DFT (r2SCAN) run on cubic InTi3 in Pm-3m finished: net magnetization = 1.16 μB/atom
DFT (r2SCAN) run on scheelite-type hafnium(IV) silicate finished: V/N = 9.7 A^3/atom [measured: HfSiO4 (I41/amd): volume = 10.73 Å³/atom (diffraction)]
r2SCAN+rVV10 fit to orders run on tetragonal NiKBr3 in I4/mcm finished: width of the magnon spectrum from mapping the energies of magnetic orders onto a spin model = 199 meV, Curie–Weiss temperature Θ_CW from exchange parameters fitted to magnetic orderings = -878 K, spin-wave speed c from a spin model fitted to the energies of magnetic orderings = 98.9 km/s
DFT (r2SCAN) run on KTcO(AsO4) in C2/c finished: V/N = 13.3 A^3/atom
r2SCAN+rVV10 run on rhombohedral CdCs4P2 in R-3m finished: formation energy from the elements = -0.47 eV per atom
hybrid DFT (HSE06) run on rhombohedral UBiO4 in R-3m finished: theoretical lowest direct bandgap = 2.57 eV
EAM (force field) run on cubic NiW3 in Pm-3m finished: lowest Γ-point phonon frequency excluding acoustic modes (imaginary reported as negative) = 108.4 cm^-1
r2SCAN+U run on LiMnF4 in P21/c finished: calculated density = 3.50 g/cm3, energy relative to the most stable decomposition products = -35 meV per atom
r2SCAN with the coupling to phonons run on hexagonal AlMg2B6 in P6/mmm finished: Sommerfeld constant γ from r2SCAN = 4.62 mJ/(mol K²)
DFT (r2SCAN) run on hexagonal AlAgY in P-62m finished: formation energy from the elements = -0.45 eV per atom
GFN1-xTB (tight binding) run on 3C-SiC in F-43m, at 3 GPa finished: directionally averaged hole effective mass (harmonic mean) = 0.726 m_e [measured: SiC (3C, F-43m) at ambient pressure: hole mass = 0.45 m_e]
DFT (PBEsol) run on tetragonal LuLiO2 in I41/amd finished: V/N = 11.7 A^3/atom